Laboratory data

formula & method & unit cell volume \\
\hline
K2Mn2Be3F12 (P213, Z = 4, 293 K, diffraction) & experiment & 1023 Å³, or 13.46 Å³ per atom \\
Sr3SnO (Pm-3m, Z = 1, 300 K, synchrotron powder XRD) & experiment & 135.5 Å³, or 27.11 Å³ per atom \\
IrAs3 (unfilled skutterudite, Im-3, Z = 8, powder XRD) & experiment & 607.6 Å³, or 18.99 Å³ per atom \\
Mn2Ta (MgZn2 type (C14), P63/mmc, 12 atoms per cell) & experiment & 161.3 Å³, or 13.44 Å³ per atom \\
CoBMo (Pnma, Z = 4, diffraction) & experiment & 124.7 Å³, or 10.39 Å³ per atom \\
USb (face-centred cubic, Fm-3m, 8 atoms per cell) & experiment & 238.7 Å³, or 29.83 Å³ per atom \\
Rb3Mo15Se17 (P63/m, Z = 2, diffraction) & experiment & 1636 Å³, or 23.38 Å³ per atom \\
CuH8C6SN2O4 (Pbcn, 88 atoms per cell, 293 K, diffraction) & experiment & 838.8 Å³, or 9.53 Å³ per atom \\
NaZrCuTe3 (Pnma, Z = 4, single crystal, 113 K, single-crystal X-ray diffraction) & experiment & 636.3 Å³, or 26.51 Å³ per atom \\
GaAs (F-43m, 8 atoms per cell, unstrained) & experiment & 180.4 Å³, or 22.55 Å³ per atom \\
Cr (α, cI2, Im-3m, 2 atoms per cell, 298 K) & experiment & 24.01 Å³, or 12.00 Å³ per atom \\
BI3 (P63/m, 8 atoms per cell, diffraction) & experiment & 307.8 Å³, or 38.48 Å³ per atom \\
KBe2B3O7 (C2/c, 52 atoms per cell, 293 K, diffraction) & experiment & 558.8 Å³, or 10.75 Å³ per atom \\
Na2Co3H10S3O18 (Cmc21, Z = 4, 298 K, diffraction) & experiment & 1435 Å³, or 9.97 Å³ per atom \\
PbTe (Fm-3m, 8 atoms per cell, 298 K) & experiment & 269.8 Å³, or 33.73 Å³ per atom \\
CaH2O2 (P-3m1, 5 atoms per cell, 298 K, diffraction) & experiment & 54.82 Å³, or 10.96 Å³ per atom \\